Simulation summary

Cd4GeSe6 [#9] by r²SCAN+rVV10 => average volume per atom 26.4 Å3/atom [observed: volume 26.27 Å³/atom (293 K, diffraction)]
Rb2PuBr4F2 [#12] by r²SCAN+rVV10 => average volume per atom 29.6 Å3/atom
ScP [Pm-3m] by PET-OMat-S (machine-learned potential) => average volume per atom 17.7 Å3/atom [observed: ScP (Fm-3m): volume 18.74 Å³/atom (diffraction)]
Zn4HgSeTe4 [P1] by r2SCAN => average volume per atom 28.6 Å3/atom
AgCuBr6 [#148] by LDA => average volume per atom 23.9 Å3/atom
fluorite-type PbO2, at a pressure of 1.5 GPa by LDA => average volume per atom 12.0 Å3/atom [observed: PbO2 (P42/mnm) at ambient pressure: volume 13.87 Å³/atom (diffraction)]
Rb2Li2CeS4 [#12] by r²SCAN+rVV10 => average volume per atom 24.4 Å3/atom
Y5Te5S2 [#12] by r²SCAN+rVV10 => average volume per atom 28.9 Å3/atom
LaNiCu2 [#160] by r2SCAN => average volume per atom 17.9 Å3/atom
Zr2Co [#140] by r²SCAN+rVV10 => average volume per atom 18.4 Å3/atom [observed: volume 18.62 Å³/atom (diffraction)]
Heusler Ru2ZrSn by r²SCAN+rVV10 => average volume per atom 16.5 Å3/atom
MgGaF5 [#2] by HSE06 => average volume per atom 12.7 Å3/atom
Cs3Bi2Br9 [#164], -1.5% equibiaxial strain in (0001) by PBEsol => average volume per atom 37.3 Å3/atom [observed: unstrained Cs3Bi2Br9 (P-3m1): volume 38.79 Å³/atom (diffraction)]
CdZrSi2O7 [#5], uniaxially strained by -3% along [100] by r2SCAN => average volume per atom 12.2 Å3/atom
RbSn2VBr8 [#2] by r²SCAN+U+rVV10 => average volume per atom 32.4 Å3/atom
Hf4VFe5 [#123] by r2SCAN => average volume per atom 15.1 Å3/atom
Nb3W2Mo [#65] by r2SCAN => average volume per atom 16.8 Å3/atom
CoAl2 [#225] by LDA => average volume per atom 14.3 Å3/atom
Si4CSn2Ge [#1], Cm configuration, 100% heteroatomic pairs by PET-OMAD-S (machine-learned potential) => average volume per atom 20.4 Å3/atom
LiZr3Co3SnBi2 [#156] by r²SCAN+rVV10 => average volume per atom 17.8 Å3/atom
Ca3AsIBr2 [#123] by r2SCAN => average volume per atom 31.3 Å3/atom
ZnSiO3 ilmenite by HSE06 => average volume per atom 9.0 Å3/atom [observed: ZnSiO3 (C2/c): volume 11.05 Å³/atom (diffraction)]
GeSi3C3Sn [#38] by HISS => average volume per atom 13.7 Å3/atom
AlSiSe [R-3m] by r²SCAN+D4 => average volume per atom 23.4 Å3/atom
InGaAl3Sb5 [#8], +1.6% equibiaxial strain in (001) by GAM => average volume per atom 33.0 Å3/atom
YZrCu2Ge2 [#187] by LDA => average volume per atom 16.7 Å3/atom
Sc4Pt2PdCu [#166] by PET-OMat-S (machine-learned potential) => average volume per atom 17.8 Å3/atom
RbTlI2 [#160] by HSE06 => average volume per atom 48.3 Å3/atom
Mn3ZnC [#221], +2.4% equibiaxial strain in (110) by r2SCAN => average volume per atom 12.9 Å3/atom
GeO [#129] by optB88-vdW => average volume per atom 15.2 Å3/atom
VTe2 [P-6m2], no spin by rev-vdW-DF2 => average volume per atom 25.5 Å3/atom [observed: VTe2 (C2/m): volume 24.47 Å³/atom (diffraction)]
WAs2 [#181] by HSE06 => average volume per atom 16.0 Å3/atom